Formula & Symmetry & Case & Functional & Volume [Å³/atom] & measured \\
\hline
AmF$_{6}$Fr$_{2}$ & P$\bar{3}$m1, #164 & - & r²SCAN & 21.7 & - \\
BiGaGe$_{14}$ & F$\bar{4}$3m, #216 & - & r²SCAN & 24.0 & - \\
ScHfRuAl & P4mm & - & r²SCAN & 17.8 & - \\
Al$_{2}$LuMg$_{3}$N$_{3}$O$_{3}$ & C2/m, #12 & - & HSE06 & 9.8 & - \\
AgCu$_{2}$FrSeTe & Cm, #8 & SL with (m, n) = (1, 1) & r2SCAN+D3(BJ)-ATM & 33.6 & - \\
NiSeTe & P3m1, #156 & - & r2SCAN+rVV10 & 20.1 & - \\
LaNbO$_{6}$Ti & P$\bar{3}$1c, #163 & - & GGA-PBEsol & 13.3 & - \\
Ca$_{6}$OPt$_{2}$ & P2$_{1}$/c, #14 & - & r²SCAN & 25.3 & - \\
Au$_{2}$CaSb$_{2}$Sr & Cm, #8 & - & r²SCAN & 27.5 & - \\
Hg$_{3}$Rb$_{2}$Te$_{4}$ & Pbcn, #60 & - & r2SCAN+rVV10 & 35.6 & - \\
Ba$_{2}$PdSn$_{3}$ & Fmmm, #69 & - & r²SCAN & 33.2 & - \\
Br$_{10}$Hg$_{3}$Ti$_{5}$ & P2$_{1}$/m, #11 & - & rev-vdW-DF2 & 24.5 & - \\
Rh2Pt4In5Sn3 & Pm & - & PET-OMat-S (machine-learned potential) & 21.5 & - \\
Ni$_{9}$Sc$_{2}$Zr & R$\bar{3}$m, #166 & - & r²SCAN & 12.9 & - \\
AlLuO$_{7}$Si$_{2}$ & C2, #5 & - & GGA-PBEsol & 10.8 & - \\
HSi & R$\bar{3}$m, #166 & - & SevenNet-l3i5+D3(BJ) (machine-learned potential) & 14.3 & HSi (P-3m1): volume = 17.15 Å³/atom (diffraction) \\
LaCu4O4 & P4/mmm & no spin & r2SCAN+rVV10 & 14.6 & - \\
LaPd3Si2 & C2/m & - & r²SCAN & 17.7 & - \\
Bi$_{2}$SSb & R$\bar{3}$m, #166 & - & GGA-PBEsol & 27.6 & - \\
Hg$_{6}$K & Pnma, #62 & - & r²SCAN & 28.7 & - \\
FeLaSn$_{2}$ & Cmcm, #63 & - & r²SCAN & 25.1 & - \\
IrSr$_{2}$ & I4/mcm, #140 & - & r²SCAN & 30.2 & - \\
BaPtAu4 & Cmmm & - & HISS & 21.5 & - \\
Co$_{5}$Fe$_{4}$HfZr$_{2}$ & P1, #1 & - & GGA-PBEsol & 12.9 & - \\